Simulation summary

With DFT-PBEsol, we obtain for ordered Sn0.25Ge0.75S0.5Se0.5 in R3m (-1.5% biaxial strain parallel to (0001)) a lowest Γ-point phonon frequency excluding acoustic modes (imaginary reported as negative) of 55.61 cm⁻¹.

With PBE+D3, we obtain for hexagonal AlO3Y in P6_3/mmc a volume per atom of 11.8 A^3/atom. When AlO3Y (P63/mmc) is measured, the volume is 12.34 Å³/atom (diffraction).

Calculations on Ag6GaIn5 in Immm with DFT-r2SCAN yield a NN In–Ga separation of 2.95 Å and a NN Ag–In separation of 2.98 Å.

Calculations on La2MgPd4Si3 in P-4m2 with DFT-r2SCAN yield an average La Bader charge of 1.57 e, an average Mg Bader charge of 1.52 e, an average Pd Bader charge of -1.14 e and an average Si Bader charge of -0.04 e.

With DFT-HSE06, we obtain for LaNbPt2Ta in I-4m2 a calculated bandgap energy of 0.00 eV.

Calculations on zinc on the vanadium site (Zn_V) in α-O7V2Zn2 (growth conditions giving the lowest defect formation energy) with r²SCAN with HSE06 band edges (remark: further charges may be stable) yield an E_form at the VBM (q = +3) of 1.38 eV, an E_form at the VBM (q = +2) of 1.32 eV, an E_form at the VBM (q = +1) of 2.88 eV, an E_form at the VBM (q = 0) of 4.63 eV, an E_form at the VBM (q = -1) of 6.80 eV and an E_form at the VBM (q = -2) of 8.96 eV.

With r²SCAN+U, we obtain for MgCrO3 in Pnma an average spin moment ms per Cr site including the moments it induces of 2 μB.

Calculations on ScZr4 in I4/m with DFT-r2SCAN yield a formation energy per atom of 0.06 eV/atom.

Calculations on GdRbSSe in P2/m (using the CsGdSeS cell parameters) with DFT-HSE06 yield a Debye temperature from elastic wave velocities of 216.8 K.

Calculations on Hf2Au in I4/mmm with PBEsol with spin–orbit coupling yield a Tc (μ* = 0.10) of 0.19 K and a Tc (μ* = 0.16) of 0.00 K.

Calculations on CaIrLa in Pnma with DFT-r2SCAN yield an occupation n_5d per La atom of 2.6, a centroid of the occupied La 5d PDOS (EF = 0) of -2.27 eV, an occupation n_4f per La atom of 0.2, a centroid of the occupied La 4f PDOS (EF = 0) of -2.15 eV, an occupation n_5d per Ir atom of 8.2 and a centroid of the occupied Ir 5d PDOS (EF = 0) of -2.36 eV.

Calculations on CdOZr3 in Pm-3m with r²SCAN, from the optical spectrum yield a free-carrier plasma frequency ωp of 3.26 eV.

Calculations on BC4KO8 in Cmcm with DFT-r2SCAN yield an average K Bader charge of 0.91 e, an average B Bader charge of 2.42 e, an average C Bader charge of 1.75 e and an average O Bader charge of -1.29 e.

Calculations on Pd4Zn in Fdd2 with DFT-r2SCAN yield an optical reflectivity R at 450 nm of 58 %, an optical reflectivity R at 550 nm of 62 %, an optical reflectivity R at 633 nm of 62 % and an optical reflectivity R at 650 nm of 62 %.

With HSE06 with spin–orbit coupling, we obtain for holes in BaAg2SiTe2Se2 in C2 a Seebeck coefficient S at T = 300 K and doping concentration 1e+18 cm⁻³ of 362 μV K⁻¹, a Seebeck coefficient S at T = 300 K and doping concentration 1e+19 cm⁻³ of 176 μV K⁻¹ and a Seebeck coefficient S at T = 300 K and doping concentration 1e+20 cm⁻³ of 52 μV K⁻¹.

Calculations on As4Mn5 in I4/m with DFT-r2SCAN yield a stiffness matrix element C11 of 64.3 GPa, a stiffness matrix element C12 of 27.6 GPa, a stiffness matrix element C13 of 33.7 GPa, a stiffness matrix element C33 of 70.5 GPa, a stiffness matrix element C44 of 36.6 GPa and a stiffness matrix element C66 of 44.5 GPa.

With r²SCAN+SOC, we obtain for Ga2In in I4/mmm a calculated bandgap energy of 0.00 eV.

With r²SCAN+rVV10, we obtain for C4H8Br2CdN8 in P2_1/c a bulk modulus K of 20 GPa.

With r²SCAN+rVV10, we obtain for ZnO(11-20) with a ZnGa2O4(111) overlayer a W_sep of 1.90 J/m^2, a minimum distance across the interface d_min of 1.79 Å and an interface dipole potential of -0.911 eV.

Calculations on Zr8C4O3 in R-3m with DFT (LDA) yield a mass per unit volume of 7.10 g/cm^3, an energy above the convex hull of competing phases of 12 meV/atom and a density of states at the Fermi level of 0.33 per eV per atom.

Calculations on the (0001) surface of Mn in P63/mmc (5.9 Å film) with DFT-HSE06 yield an electronic density of states near the Fermi level (within about 0.2 eV) of 0.715 states/eV per atom.

Calculations on CsCl-type MnRh with DFT-r2SCAN yield a formation energy per atom of -0.42 eV/atom.

With rev-vdW-DF2, we obtain for CdI2-type GeI2 a formation energy per atom of -0.35 eV/atom. Experiment gives GeI2 (P-3m1) a formation enthalpy of -77.83 kJ/mol, or -0.2689 eV/atom (powder, 298 K, solution calorimetry).

Calculations on AgAuIn4 in Ama2 with DFT-HSE06 (remark: doubtful: it includes the strain energy of another functional's geometry) yield an energy relative to the ordered P-6m2 structure of -3.042 meV/atom.